Calculations on Si [Pbam] with HSE06 yield a calculated minimum direct band gap of 1.64 eV and a calculated E_g (with SOC) of 1.50 eV. In the lab, Si (Fd-3m) shows a smallest direct gap of 3.4 eV (298 K, at Γ). In the lab, Si (adamantine, Fd-3m) shows a band gap of 1.12 eV (300 K).

With r2SCAN+rVV10, we obtain for the (107̄) monoclinic Cd8 Sb2 Te5 surface [C2/c] (remark: perhaps lowered by a distortion) a surface energy of 0.39 J/m^2.

With r2SCAN+rVV10, we obtain for monoclinic Cl1 Cs1 Te2 U1 [P2₁/m] an atomic volume of 39.4 Å³/atom.

With r²SCAN, we obtain for monoclinic In5 Mg2 Rh3 [C2/c] a ρλ along the worst axis of 43.9 ×10⁻¹⁶ Ω m².

With PBEsol on HSE06 bands, we obtain for electrons in chalcopyrite AgAlS₂ [I4̄2d] a carrier drift mobility (300 K) of 330 cm²/Vs, a 300 K thermoelectric weighted mobility (μ_W) of 39 cm²/Vs, a diffusion coefficient D at 300 K of 8.5 cm²/s, a transport relaxation time τ at 300 K of 47 fs, an acoustic-phonon resistivity share ρ_ac/ρ to the nearest 5% of 5 and a 300 K effective mass for conductivity calculations of 0.25 m₀.

Calculations on electrons in orthorhombic ordered Mg₀.₇₅Cd₀.₂₅O [Pmmm] with HSE06 + SOC yield a thermoelectric power (TEP) at 600 K with doping of 1e+18 per cubic centimetre of -434 μV/K, a thermoelectric power (TEP) at 600 K with doping of 1e+19 per cubic centimetre of -242 μV/K and a thermoelectric power (TEP) at 600 K with doping of 1e+20 per cubic centimetre of -86 μV/K.

Calculations on trigonal Au7 Zn2 [P3̄m1] with r²SCAN yield an interband ε_2 at 0.5 eV of 88, an interband ε_2 at 0.75 eV of 26, an interband ε_2 at 1 eV of 14, an interband ε_2 at 1.25 eV of 8.0, an interband ε_2 at 1.5 eV of 4.9 and an interband ε_2 at 2 eV of 3.5.

With r²SCAN, we obtain for collinsite (Ca₂Mg(PO₄)₂·2H₂O) an elastic constant C11 of 172 GPa, an elastic constant C12 of 53.2 GPa, an elastic constant C13 of 38.1 GPa, an elastic constant C22 of 176 GPa, an elastic constant C23 of 58.1 GPa and an elastic constant C33 of 153 GPa.

With r²SCAN, we obtain for tetragonal B2 Mn3 [P4/mbm] a Mn 3d projected DOS at the Fermi level (states/eV per Mn atom) of 0.84 and a B 2p projected DOS at the Fermi level (states/eV per B atom) of 0.12.

With r²SCAN, we obtain for the 197Au Mössbauer spectrum of cubic Au1 In1 Pt1 Zr1 [F4̄3m] a QS(Au) of 0.00 mm/s.

With HSE06, we obtain for double perovskite Ba2ScTaO6 [Fm-3m] a calculated minimum direct band gap of 4.68 eV, a calculated E_g (with SOC) of 4.61 eV and a calculated minimum direct band gap with spin-orbit coupling of 4.61 eV. Experiment gives it a band gap of 4.66 eV (powder, diffuse reflectance).

Calculations on tetragonal Al4 Co1 Mn3 [P4/mmm] with r²SCAN yield an elastic constant C11 of 207 GPa, an elastic constant C12 of 35.2 GPa, an elastic constant C13 of 72.6 GPa, an elastic constant C33 of 135 GPa, an elastic constant C44 of 129 GPa and an elastic constant C66 of 109 GPa.

Calculations on Ag2GeTe2S [Cmc21] with r2SCAN + SOC (remark: The undoped crystal's own electrons and holes change the coefficient by 10 μV/K or more up to 10¹⁸ per cm³ at 300 K, up to 10¹⁹ at 600 K and up to 10²⁰ at 900 K, and the second set's often at heavier doping and lower temperature too. Those values, of which some even have their sign reversed, hang on the gap, and on giving electrons and holes the same relaxation time. r2SCAN usually makes a gap too narrow. HSE06 gives these bands a gap of 0.62 eV) yield a thermopower S (undoped, c direction, 300 K) of -340 μV/K, a thermopower S (undoped, c direction, 600 K) of -197 μV/K and a thermopower S (undoped, c direction, 900 K) of -120 μV/K.

Calculations on hexagonal Cl2 I1 Rb1 [P6₃/mmc] with r²SCAN yield an orientationally averaged effective hole mass (harmonic average) of 2.235 m₀.

With r2SCAN+rVV10, we obtain for triclinic Al1 Br4 Hg1 [P1̄] an energy offset between the first and second valence bands of 0.21 eV.

With r2SCAN+rVV10, we obtain for monoclinic C₂₀H₈Cl₂N₄O₄ [P2₁/c] an electric field gradient V_zz at Cl of 34.1 ×10²¹ V/m², a Cl-site field-gradient asymmetry parameter of 0.21, a magnitude of the Cl quadrupole coupling constant of 67.4 MHz and a highest Cl NQR frequency of 34.0 MHz.

With r²SCAN, we obtain for monoclinic Cr2 K3 S6 Sc1 [C2/m] a formation energy relative to the convex hull of 19 meV atom⁻¹, a cohesive energy of 4.11 eV/atom and a crystal density of 2.98 g/cc.

With PET-OMat-S+D3(BJ) (machine-learned potential), we obtain for orthorhombic Ge1 Mg1 O3 [Pmma] a Voigt–Reuss–Hill shear modulus of 37.64 GPa, a polycrystalline Young's modulus (Hill) of 95.00 GPa, a relative energy vs. the R3̄ polymorph of 80.63 meV atom⁻¹, a Voigt-Reuss-Hill Poisson ratio ν_VRH of 0.262, a longitudinal sound velocity v_l (polycrystalline) of 5.287 km/s and a transverse sound velocity v_t of the polycrystalline aggregate of 3.003 km/s. Experimentally, Ge1 Mg1 O3 (ilmenite structure, R-3) has a longitudinal speed of sound of 7.97 km/s (polycrystal) and a transverse speed of sound of 4.21 km/s (polycrystal).

Calculations on Rh2ZnSn2 [P4/mbm] with r²SCAN yield a d_NN(Rh–Sn) of 2.65 Å and a d_NN(Rh–Zn) of 2.66 Å.

Calculations on tetragonal ordered Mg₀.₅Cd₀.₅Te [P4̄m2] with r2SCAN+rVV10 and r2SCAN yield a Raman shift of the strongest line of 126 cm⁻¹, a percentage contribution of the strongest mode to the total integrated Raman intensity of 89, a scattering efficiency of the strongest Raman-active phonon of 130 ×10⁻⁹ per cm per sr, a combined scattering efficiency of all Raman-active modes of 150 ×10⁻⁹ per cm per sr and a directionally averaged high-frequency permittivity of 6.05.

With r2SCAN+rVV10, we obtain for trigonal Cs2 N8 Sc1 Zr5 [P3̄m1] a bulk modulus B of 153 GPa.

Calculations on O on the F site in rhombohedral F6 Pd1 Zn1 [R3̄] (Δμ at the growth limit of lowest defect ΔH_f) with r2SCAN with HSE06 band edges (remark: further charges may be stable) yield a formation energy in the +1 charge state with the Fermi level at the valence band maximum of 1.04 eV and a formation energy in the 0 charge state with the Fermi level at the valence band maximum of 2.27 eV.

Calculations on the (130) orthorhombic Ge1 Te1 surface [Cmcm] with r2SCAN+rVV10 yield a surface energy of 0.28 J/m^2.

Calculations on monoclinic Mg3 S1 Se2 [Cc] with Boltzmann equation in r2SCAN+rVV10 yield a r2SCAN Boltzmann-transport lattice thermal conductivity anisotropy (highest/lowest direction) at 300 K of 1.21, a minimum principal component of κ_ph(300 K) from the BTE at the r²SCAN level of 11.05 W m-1 K-1, a r2SCAN BTE mode-averaged phonon linewidth normalized by frequency at 300 K of 0.78 % and an average κ_lat (r2SCAN+vdW, 300 K) of 12.2 W m-1 K-1.

Calculations on tetragonal Ag1 Ga1 Te4 Zn2 [I4̄2m] with r2SCAN+rVV10 (remark: without LO-TO splitting) yield a highest-frequency Γ mode without LO–TO splitting of 210 cm⁻¹.

With r2SCAN+rVV10, we obtain for SbSiSe4 [P-1] (no spin) a crystal density of 4.30 g/cc and a cohesive energy of 3.40 eV/atom.

With r²SCAN, we obtain for tetragonal Mn1 Ru2 Si1 [P4/mmm] a ρλ along the worst axis of 20.1 ×10⁻¹⁶ Ω m² and a current spin polarisation P of 80 %.

Calculations on tetragonal Al1 Ga1 Ta1 Zn1 [I4̄m2] with r²SCAN yield an unscreened plasma energy of the conduction electrons of 4.66 eV, an energy of the lowest plasmon mode of 17.01 eV, a solar absorptance of an opaque sample of 52 %, a luminous transmittance of a 10 nm thick film of 31 %, a spectral width of the indefinite-permittivity range of 0.00 eV and a ⟨ε_2^inter⟩ (800–2500 nm) of 15.

With r²SCAN, we obtain for rhombohedral Ga2 Hf5 N3 [R3̄m] a calculated VBM–CBM gap of 0.00 eV.

Calculations on S on the O site in monoclinic As1 Au1 O4 [C2/c] (Wyckoff site 8f, x = 0.02, y = 0.23, z = 0.07) with r2SCAN with HSE06 band edges yield a ZPL energy for electron capture by the +1 charge state of 2.86 eV, a lattice relaxation energy for electron capture by the +1 charge state of 0.39 eV, an avg. phonon energy (e⁻ capture at q = +1) of 52 meV, a lower bound on the Huang–Rhys factor S for electron capture in charge state +1 of 7.5, a classical electron capture barrier for charge state +1 of 3.91 eV and an emission peak energy for radiative electron capture in charge state +1 of 2.47 eV.

Calculations on a random alloy of Ti₀.₅Zr₁.₅InN [P6₃/mmc] with r²SCAN yield an average Ti–N bond length of 2.14 Å and an average Zr–N bond length of 2.26 Å.

With r²SCAN, we obtain for Sr2GeSe4 [Ama2] an ε(0) of 11.3.